DFT-PBE predicts that CsCl-type MgRh has a DOS within ~0.2 eV of EF of 0.650 states/eV per atom and a mean carrier speed at the Fermi energy of 5.815 10⁵ m/s. DFT-r2SCAN gives Li₄ZnO₃ [I4̄m2] a minimum direct band gap in r2SCAN (starting point of the model) of 3.74 eV. r2SCAN+rVV10 gives K₃TaS₄ [I4̄3m] a V/N of 28 Å3/atom. When K3TaS4 (Pnma) is measured, the volume is 29.71 Å³/atom (293 K, diffraction). DFT-HSE06 predicts that orthorhombic Y₂TiO₅ has a net magnetic moment μ of 0.0 μ_B/atom. DFT-PBEsol predicts that β-MgPd₃ [Pm3̄m] has a density of 9.576 g/cm^3, an average nearest-neighbour interatomic distance of 2.762 angstrom, a lattice parameter a of 3.906 angstrom and a ⟨dNN⟩ (Mg site, 12-fold coordination) of 2.762 angstrom. DFT-r2SCAN predicts that YCuGeH [P3̄m1] has a V/N of 15 Å3/atom. DFT-r2SCAN predicts that NaHgF₃ [P4₂/mmc] has a net magnetic moment μ of 0.0 μ_B/atom. DFT-PBEsol gives Sr₂Ru₂Rh₃B₄ [Fmmm] a density of 7.81 g/cm^3 and an electronic DOS g(EF) of 0.46 per eV per atom. DFT-PBEsol gives RuAg [R-3m] a DOS within ~0.2 eV of EF of 1.291 states/eV per atom, a mean carrier speed at the Fermi energy of 3.729 10⁵ m/s, an orientationally averaged unscreened plasma frequency of 7.115 eV, an unscreened plasma energy in the basal plane of 7.619 eV, a Drude ħω_p (c-axis component) of 5.979 eV and a ρ × λ (directional average) of 5.359 10⁻¹⁶ Ω m². MACE-MPA-0 (machine-learned potential) predicts that MgPb₃S₄ [Pm3̄m] has a Debye characteristic temperature from elastic data of 226.8 K. DFT-r2SCAN predicts that BaRe₂Si₂ [I4/mmm] has a net magnetic moment μ of 0.0 μ_B/atom. DFT-r2SCAN predicts that In2Ga2AlPAs4 [Cm] has a harmonic average of the effective mass of holes over crystal directions of 0.319 m_e and a Ga₄AlPAs₄–In₄AlPAs₄ mixing energy (Imm2 endmembers as reference) of 10.45 meV atom⁻¹. DFT-r2SCAN gives antifluorite K2O [Fm-3m] a frequency of the lowest Γ-point optical mode (negative values denote imaginary frequencies) of 160.4 cm^-1. PBE0 gives Ca₂ThF₈ [I4/mmm] a calculated bandgap energy of 10.0 eV. HSE (25% exact exchange in Si, 33% in Ge) defect energies in mass action gives Ga-doped GeSi (40% Si, [Ga] = 10^19.33 cm⁻³) grown at 900 °C a log10 of the hole concentration in cm⁻³ of 19.33, a log₁₀(solubility/cm⁻³) of 20.40 and a chemical potential excess over saturation of -0.544 eV. r2SCAN+rVV10 gives the (0001) surface of ZnNiF₆ [P312] a surface semilocal ionization energy of 9.86 eV and a semilocal electron affinity χ = E_vac − EC of 7.84 eV. r2SCAN+U gives CsLiO [I4/mmm] a formation energy per atom of -1.5 eV/atom. optB88-vdW gives Ca2PI [R-3m] (at 2 GPa) a V/N of 28 Å3/atom. Experiment gives Ca2PI (R-3m) at ambient pressure a volume of 29.75 Å³/atom (diffraction). r2SCAN+rVV10 predicts that the (211) surface of inverse perovskite Ba₃PbO has a surface energy γ of 0.7 J m⁻². DFT-r2SCAN gives Cr₂MnN [C222₁] a G of 83 GPa and an elastic modulus of 186 GPa. WC predicts that Hf₇TiC₅ [Cm] (remark: doubtful: it includes the strain energy of another functional's geometry) has a Hf₈C₅–Ti₈C₅ mixing energy (R3̄m endmembers as reference) of 14.56 meV atom⁻¹. DFT-PBEsol predicts that a two-dimensional crystal of Ti₂Se₃S (remark: doubtful) has an EA of 5.8 eV. DFT-r2SCAN gives GdAu [Cmcm] an energy change from FM to the most stable non-FM ordering of -21.7 meV per magnetic atom. optB88-vdW gives MgZnO₂ [P6̄m2] (biaxially strained by -1% in the (0001) plane) a calculated lowest direct bandgap of 2.105 eV. As measured, MgZnO2 (alloy, P63mc) has a band gap of 4.5 eV (film).